DFT results

Within r2SCAN+SOC, Zn$_{2}$MoTi$_{3}$ [Cmmm, #65] is found to have a volume of 15.5 Å3/atom.

RuScC$_{2}$ [P4/nmm, #129] was studied in r2SCAN+rVV10, where its volume equals 11.6 Å3/atom.

Y$_{2}$SbTe [R$\bar{3}$m, #166] was studied in PET-MAD-S 1.6 (machine-learned potential), where its volume equals 29.6 Å3/atom.

Within hybrid DFT (HSE06), SnGe$_{2}$SiSe$_{8}$ [P$\bar{4}$, #81] is found to have a volume of 29.3 Å3/atom.

tungsten hafnium molybdenum oxide (WHfMoO6) [P312, No. 149] was studied in DFT (r2SCAN), where its volume equals 11.4 Å3/atom.

LiBe$_{4}$H$_{21}$B$_{4}$ [I4, #79] was studied in DFT (r2SCAN), where its volume equals 10.5 Å3/atom.

Within DFT (r2SCAN), Au$_{2}$RhLa$_{6}$ [P2$_{1}$/c, #14] is found to have a volume of 32.3 Å3/atom.

Within hybrid DFT (HSE06), Sn$_{2}$CdZnCu$_{4}$S$_{8}$ [C2, #5] is found to have a volume of 20.9 Å3/atom.

Within PET-MAD-S 1.6 (machine-learned potential), InS [Pm$\bar{3}$m, #221] is found to have a volume of 20.6 Å3/atom. In experiments on InS (Pnnm), the volume is 23.29 Å³/atom (diffraction).

Within DFT (r2SCAN), YGe$_{3}$N$_{3}$ [P1, #1] is found to have a volume of 15.7 Å3/atom.

Within r2SCAN+U, V$_{3}$Zn$_{2}$O$_{8}$ [P6$_{3}$mc, #186] is found to have a volume of 10.5 Å3/atom.

Rb2RuI6 [Fm-3m] was studied in MACE-MPA-0 (machine-learned potential), where its volume equals 42.0 Å3/atom.